Calculated properties

Crystal	Symmetry	Case	Theory	Remark	Calculated least direct gap [eV]	observed
Li2B2S5	Cmcm	-	r²SCAN	-	2.80	-
RaIn2Po4	Fddd	-	r²SCAN	-	1.11	-
CaNi2GaO6	C2	-	HSE	-	2.28	-
KPt7(CN)15	C2	-	HSE	-	4.19	-
K3Cr4O12	R3	-	r²SCAN+U	-	2.33	-
AcSI	Pnma	-	HSE	-	3.29	-
Si3H3OBr7·2H2O	P1	no spin	r²SCAN+D4	-	4.06	-
CaLa2Te4	I-42d	-	HSE	-	1.85	-
Pb2Bi2HgTe5	P-3m1	-	r²SCAN+rVV10	-	0.45	-
TbHfN2F	P3m1	-	r²SCAN	4f levels left out	3.71	-
schafarzikite-type zinc antimonite	-	-	r²SCAN+rVV10	-	2.91	-
CsSnI2Cl	Cm	-	HSE	-	1.04	-
MgHfS2	P6_3/mmc	-	HSE	-	0.72	-
As4Te5I2	R-3m	-	HSE	-	0.93	-
lanthanum tungsten nitride (LaWN3)	C222_1	-	HSE	-	2.56	LaWN3 (R3c): smallest direct gap 2.2 eV (powder)
SnMoO4	I41/a	-	HSE	-	2.46	-